Computed values

Formula; Space group; Case; Functional; Bulk modulus [GPa]; expt.
Zr3SiP; Cmcm; -; r²SCAN; 126; -
C8H8Cu2N8; P21/c; -; r2SCAN+rVV10; 33; -
Ca3Ag2Ga; P4/mmm; -; LDA; 48; -
CrPt6Cu; Fm-3m; -; r²SCAN; 240; -
Na2AuSb; Cmcm; -; r2SCAN+rVV10; 30; -
Pt2HfAl; P63/mmc; -; r²SCAN; 200; -
Hf3Ru4Al; Pmmm; -; r²SCAN; 212; -
Ti2IrIn; P4/mmm; -; r²SCAN; 141; -
Y2Hf2O5S2; I4/mmm; -; r²SCAN; 142; -
PtAg5Au4; P4/mmm; -; r²SCAN; 136; -
La4AgTe2Se; P2/m; -; r2SCAN+rVV10; 60; -
ordered Ta0.25Nb0.75As; C2; -; r²SCAN; 176; -
zircon-type cerium(III) vanadate; -; -; r2SCAN+U; 114; bulk modulus 125 GPa (zircon, powder, 300 K, high-pressure synchrotron XRD)
YZrAu6; Pmm2; -; r²SCAN; 134; -
Mg3Al2S6; R3; cell parameters taken from Mg3Al2Se6; PBEsol; 26; -
Sr2N (distrontium nitride); R-3m; -; r²SCAN; 27; bulk modulus 33 GPa (synchrotron powder XRD in a diamond-anvil cell at room temperature)
Cs2PtCl2Br2; Pmm2; -; PET-OMAD-S (machine-learned potential); 10; -
MgRuAs; P-62m; -; r²SCAN; 143; -
Sr3Cu2Si4; C2/m; -; r²SCAN; 65; -
ZnCd3Zr4Bi4; I4mm; -; PBEsol; 72; -
Hf4SnC2As; P-6m2; -; PBEsol; 163; -
CuAs2O4 (copper(II) metaarsenite); P42/mbc; -; r2SCAN+D4, Reuss's bound, as under hydrostatic pressure; 37; -
Sc2V2Ge2N; I4/mmm; -; r²SCAN; 111; -
K2Mg(CO3)2; R-3m; -; RPBE, Reuss's bound, as under hydrostatic pressure; 26; bulk modulus 57 GPa (single crystal, synchrotron single-crystal XRD in a diamond-anvil cell)